When AuMn4C2As (space group P-6m2) is calculated with r2SCAN meta-GGA, the lattice constant a is 2.990 Å, the lattice constant c is 12.20 Å, the density is 9.071 g/cm³ and the mean distance to the nearest neighbour is 2.169 Å.
We ran DFT (PBEsol) on Sn2AuSb (space group R-3m) and found that its lattice constant a is 4.192 Å, its lattice constant c is 19.79 Å, its density is 9.197 g/cm³ and its mean distance to the nearest neighbour is 2.879 Å.
When ZrHfSSe3 (space group P1) is calculated with rVV10, the lattice constant a is 3.777 Å, the lattice constant b is 6.538 Å, the lattice constant c is 7.196 Å, the density is 5.912 g/cm³, the mean distance to the nearest neighbour is 2.638 Å and the mean distance from Hf to its 6 nearest neighbours is 2.680 Å.
We ran r2SCAN meta-GGA on the point defect Si_Al (next to 8 Al and 4 Rh) in Al5Rh2 (space group P63/mmc) (1 in 20) and found that its lattice constant a is 7.899 Å, its lattice constant c is 7.798 Å, its mean distance from the doped site to its 12 nearest neighbours is 2.767 Å and its change in volume per atom is -0.350 %.
When CoPd2Ni2 (space group I4mm) is calculated with DFT (PBEsol), the lattice constant a is 2.621 Å, the lattice constant c is 17.77 Å, the density is 10.59 g/cm³ and the mean distance to the nearest neighbour is 2.524 Å.
We ran HSE06+D3 on SnGeS2Se2 (space group Cm) (+1% biaxial strain in the (100) plane) and found that its lattice constant a is 13.75 Å, its lattice constant b is 3.649 Å, its lattice constant c is 6.328 Å, its density is 4.853 g/cm³, its mean distance to the nearest neighbour is 2.502 Å and its shortest distance from Ge to its first shell of neighbours is 2.440 Å.
When Fe2RuCr (space group P4/mmm) (+2.4% uniaxial strain along [110]) is calculated with DFT (PBEsol) (remark: doubtful), the lattice constant a is 3.590 Å, the lattice constant c is 3.579 Å, the density is 9.536 g/cm³, the mean distance to the nearest neighbour is 2.507 Å, the shortest distance from Fe to its first shell of neighbours is 2.507 Å and the longest distance from Fe to its first shell of neighbours is 2.569 Å.
When Cd5S2SeTe2 (space group Cm) is calculated with HSE06 hybrid DFT, the lattice constant a is 14.55 Å, the lattice constant b is 4.391 Å, the lattice constant c is 10.75 Å, the density is 5.349 g/cm³, the mean distance to the nearest neighbour is 2.621 Å and the β of the conventional cell is 119.8 °.
When PbCs2F6 (space group P-3m1) (at 3 GPa) is calculated with r2SCAN meta-GGA, the lattice constant a is 6.266 Å, the lattice constant c is 4.797 Å, the density is 5.976 g/cm³, the mean distance to the nearest neighbour is 2.270 Å, the shortest distance from F to its first shell of neighbours is 2.071 Å and the longest distance from F to its first shell of neighbours is 2.071 Å.
When the point defect La_Lu in lutetium titanate (space group C2/m) (1 in 6) is calculated with r2SCAN meta-GGA, the lattice constant a is 6.742 Å, the lattice constant b is 9.232 Å, the lattice constant c is 5.202 Å, the mean distance from the doped site to its 6 nearest neighbours is 2.412 Å and the change in volume per atom is 1.960 %.
We ran AM05 on brannerite-type magnesium metavanadate (remark: it relaxed far from the starting structure) and found that its lattice constant a is 10.046 Å, its lattice constant b is 3.482 Å, its lattice constant c is 6.996 Å and its cell angle β is 97.83 degrees. As measured, it has a = 9.296, b = 3.5, c = 6.741 Å (monoclinic brannerite-type, powder XRD, on the paper's own axes).
We ran r2SCAN meta-GGA on Ta4Mo2RuCo (space group R-3m) and found that its lattice constant a is 4.477 Å and its lattice constant c is 21.94 Å.
When Zn5MgS3Te3 (space group P3m1) is calculated with r2SCAN meta-GGA, the lattice constant a is 4.093 Å, the lattice constant c is 20.34 Å, the density is 4.672 g/cm³ and the mean distance to the nearest neighbour is 2.446 Å.
When AuNiPdTi (space group I-4m2) is calculated with r2SCAN meta-GGA, the lattice constant a is 3.859 Å, the lattice constant c is 7.711 Å, the density is 11.85 g/cm³ and the mean distance to the nearest neighbour is 2.728 Å.
When Ba3SrNb2O9 (space group P-3m1) (-1.2% uniaxial strain along [11-20]) is calculated with r2SCAN meta-GGA, the lattice constant a is 5.952 Å, the lattice constant c is 7.700 Å, the density is 5.874 g/cm³, the mean distance to the nearest neighbour is 2.169 Å, the shortest distance from Nb to its first shell of neighbours is 1.891 Å and the longest distance from Nb to its first shell of neighbours is 1.897 Å.
When CuCo3Mo3 (space group R3m) (at 12 GPa) is calculated with DFT (PBEsol), the lattice constant a is 2.598 Å, the lattice constant c is 43.80 Å, the density is 10.27 g/cm³, the mean distance to the nearest neighbour is 2.504 Å, the shortest distance from Mo to its first shell of neighbours is 2.507 Å and the longest distance from Mo to its first shell of neighbours is 2.891 Å.
When Hg substituting for Cu (site 1 of 2) in Cu2InAlS3Se (space group P1) (1 in 8) is calculated with r2SCAN meta-GGA, the lattice constant a is 5.551 Å, the lattice constant b is 5.563 Å, the lattice constant c is 6.681 Å, the mean distance from the doped site to its 4 nearest neighbours is 2.729 Å and the change in volume per atom is 3.128 %.
When Zn4HgTe5 (space group R3m) is calculated with DFT (PBEsol), the lattice constant a is 4.351 Å, the lattice constant c is 53.45 Å, the density is 6.253 g/cm³ and the mean distance to the nearest neighbour is 2.644 Å.
When GaNH2 (space group R3m) is calculated with rev-vdW-DF2, the lattice constant a is 3.208 Å, the lattice constant c is 14.14 Å, the density is 3.388 g/cm³ and the mean distance to the nearest neighbour is 1.302 Å.
When MgAl2O4 spinel (space group Fd-3m) is calculated with r2SCAN meta-GGA, the lattice constant a is 8.078 Å, the density is 3.585 g/cm³, the mean distance to the nearest neighbour is 1.919 Å, the shortest distance from Al to its first shell of neighbours is 1.916 Å and the longest distance from Al to its first shell of neighbours is 1.916 Å. In experiments on it, a = 8.08 Å (fcc, 298 K) and the density is 3.58 g/cm³ (293 K).
When Zn4SeS2Te (space group Cm) (+2.4% uniaxial strain along [100]) is calculated with HSE06 hybrid DFT, the lattice constant a is 15.24 Å, the lattice constant b is 3.992 Å, the lattice constant c is 6.953 Å, the density is 4.773 g/cm³, the mean distance to the nearest neighbour is 2.417 Å and the shortest distance from Se to its first shell of neighbours is 2.457 Å.
When NaLiHSiB3O8 (space group P21/c) is calculated with r2SCAN meta-GGA, the lattice constant a is 6.743 Å, the lattice constant b is 13.808 Å, the lattice constant c is 7.671 Å and the cell angle β is 124.17 degrees.
When the point defect Si_P in In4N2PAs (space group P-42m) (1 in 4) is calculated with r2SCAN meta-GGA, the lattice constant a is 5.471 Å, the lattice constant c is 5.585 Å, the mean distance from the doped site to its 4 nearest neighbours is 2.545 Å and the change in volume per atom is 0.492 %.
We ran DFT (PBEsol) on Ni5Mn3 (space group Cmmm) (+2% uniaxial strain along [010]) and found that its lattice constant a is 6.540 Å, its lattice constant b is 7.466 Å, its lattice constant c is 3.720 Å, its density is 8.380 g/cm³, its mean distance to the nearest neighbour is 2.441 Å and its shortest distance from Ni to its first shell of neighbours is 2.400 Å.